Computed values

Formula; Space group; System; Method; Remark; Result; observed
verneite (Na₂Ca₃Al₂F₁₄); -; -; DFT-r2SCAN; -; "largest linear electro-optic coefficient 0.34 pm/V; largest EO figure of merit n³r 0.95 pm/V; largest electro-optic n³r normalised to the permittivity along the field 0.14 pm/V; refr. index 1.406"; -
CsAsH4; C2; -; DFT-HSE06; -; "computed minimum direct band gap 3.375 eV; mh* (harmonic average over directions) 0.733 m_0"; -
lead thiosilicate; P2₁/c, No. 14; -; DFT-HSE06; -; "computed Eg^dir 3.00 eV; computed energy gap including spin-orbit interaction 2.49 eV; computed lowest direct bandgap including spin-orbit interaction 2.51 eV"; -
Ag2MgF8; P21/c; at 600 K; DFT-r2SCAN; -; "median vg (heat carriers, highest-κ direction) 1.5 km/s; median relaxation time of heat-carrying phonons along the highest-κ direction 2.3 ps"; -
La₂NiCu₂; C2/m, No. 12; -; DFT-r2SCAN; -; mean atomic volume 22 Å^3/atom; -
IrSb; P6₃/mmc, No. 194; -; DFT-r2SCAN; -; density of electronic states at εF 0.45 per eV per atom; -
omeiite (OsAs2); Pnnm; holes; r2SCAN+SOC; The undoped crystal's own electrons and holes change the coefficient by 10 μV/K or more up to 10¹⁸ per cm³ at 600 K and up to 10¹⁹ at 900 K, and the second set's often at heavier doping and lower temperature too. Those values, of which some even have their sign reversed, hang on the gap, and on giving electrons and holes the same relaxation time. r2SCAN usually makes a gap too narrow. HSE06 gives these bands a gap of 1.20 eV; "maximum PF/τ at room temperature 17 ×10¹⁰ W/(m K² s); maximum PF/τ at 600 K 40 ×10¹⁰ W/(m K² s); maximum PF/τ at 900 K 61 ×10¹⁰ W/(m K² s)"; -
Ni₃Pt; I4/mmm, No. 139; -; DFT-r2SCAN; -; "μ0M 0.68 T; P(EF) -80 %"; Ni0.75Pt0.25 (alloy): saturation moment per atom 0.44 μB
RbMgRhH₆; F-43m, No. 216; -; HSE06+BSE; -; "spectral position of the lowest-energy bright exciton 3.585 eV; RI at 589 nm (incl. excitons) 2.244"; -
LiCaCeCl6; P-31c; -; r2SCAN+U; -; mean atomic volume 27 Å^3/atom; -
Nb₉Pt₄Ge; I4/mcm, No. 140; -; DFT-r2SCAN; -; density of electronic states at εF 0.79 per eV per atom; -
caesium magnesium fluoride; Pm-3m, No. 221; -; DFT-r2SCAN; -; E_f -3.5 eV atom⁻¹; -
C₆H₁₀Br₂HgN₂S₄; P-1, No. 2; pressure: 6 GPa; HSE06+D3; -; mean atomic volume 11 Å^3/atom; C6H10Br2HgN2S4 (P-1) at ambient pressure: volume 14.02 Å³/atom (293 K, diffraction)
ordered AgAlTe₁.₅S₀.₅; C2, No. 5; (110) facet, terminated by Te over Al, Te and Al, from the bulk band edges; r2SCAN+rVV10; -; valence band maximum below the vacuum level 5.7 eV; -
AuAlSeS; P-1, No. 2; -; DFT-HSE06; doubtful: it includes the strain energy of another functional's geometry; mixing energy relative to AuAlS₂ and AuAlSe₂ in the C2/c structure 16.39 meV atom⁻¹; -
Y₂Te₄O₁₁; C2/c, No. 15; -; DFT-r2SCAN; -; "average phonon frequency of the Y atoms 180 cm^-1; average phonon frequency of the Te atoms 184 cm^-1; average phonon frequency of the O atoms 413 cm^-1"; -